Simulation summary

With DFT (PBEsol), we obtain for CsNO2 (cesium nitrite) (Amm2) (remark: without LO-TO splitting) a maximum zone-center phonon frequency (no LO-TO splitting) of 1315 cm^-1.
With r2SCAN meta-GGA, we obtain for Ta3Ag (Pm-3n) (remark: without LO-TO splitting) a maximum zone-center phonon frequency (no LO-TO splitting) of 227 cm^-1.
With MACE-MPA-0 (machine-learned potential), we obtain for HfPb2OS3 (Immm) (same cell size and shape as Ba2HfOS3) (remark: without LO-TO splitting) a maximum zone-center phonon frequency (no LO-TO splitting) of 308 cm^-1.
With r2SCAN meta-GGA, we obtain for Mo2O3 (molybdenum sesquioxide) (R-3c) (uniaxial strain ε = +1.5% along [11-20]) (remark: without LO-TO splitting) a maximum zone-center phonon frequency (no LO-TO splitting) of 715 cm^-1.
Calculations on AuPtY2 (Fm-3m) with r2SCAN meta-GGA (remark: without LO-TO splitting) yield a maximum zone-center phonon frequency (no LO-TO splitting) of 173 cm^-1.
With r2SCAN meta-GGA, we obtain for RuZnTeO6 (P42nm) (remark: without LO-TO splitting) a maximum zone-center phonon frequency (no LO-TO splitting) of 751 cm^-1.
Calculations on LaKTe4 (P4/nbm) with DFT (PBEsol) (remark: without LO-TO splitting) yield a maximum zone-center phonon frequency (no LO-TO splitting) of 172 cm^-1.
With r2SCAN meta-GGA, we obtain for GaMg2BiO6 (R3) (remark: without LO-TO splitting) a maximum zone-center phonon frequency (no LO-TO splitting) of 640 cm^-1.
With PET-OMat-S (machine-learned potential), we obtain for SrPdIn (C2/m) (remark: without LO-TO splitting) a maximum zone-center phonon frequency (no LO-TO splitting) of 137 cm^-1.
With r2SCAN+D3(BJ), we obtain for C5H5BrNO4Re (P-1) (under an applied pressure of 2 GPa) (remark: without LO-TO splitting) a maximum zone-center phonon frequency (no LO-TO splitting) of 3371 cm^-1.
With DFT (PBEsol), we obtain for BiInBa (P3m1) (remark: without LO-TO splitting) a maximum zone-center phonon frequency (no LO-TO splitting) of 119 cm^-1.
Calculations on Sn2InPtBa (Imm2) (under biaxial strain of +0.8% in the (001) plane) with PET-OMAD-S (machine-learned potential) (remark: without LO-TO splitting) yield a maximum zone-center phonon frequency (no LO-TO splitting) of 173 cm^-1.
Calculations on PtTa (Amm2) (same cell size and shape as MoPt) with MACE-MPA-0 (machine-learned potential) (remark: without LO-TO splitting) yield a maximum zone-center phonon frequency (no LO-TO splitting) of 193 cm^-1.
Calculations on Au2NbCd (P4/mmm) with HSE06 hybrid DFT (remark: without LO-TO splitting) yield a maximum zone-center phonon frequency (no LO-TO splitting) of 186 cm^-1.
With DFT (PBEsol), we obtain for ZnMgSeTe (Cc) (remark: without LO-TO splitting) a maximum zone-center phonon frequency (no LO-TO splitting) of 285 cm^-1.
With HSE06 hybrid DFT, we obtain for CsCuC2 (P4/mmm) (remark: without LO-TO splitting) a maximum zone-center phonon frequency (no LO-TO splitting) of 2030 cm^-1. In experiments on CsCuC2 (P42/mmc), the highest zone-centre phonon is 1945 cm⁻¹ (powder, Raman).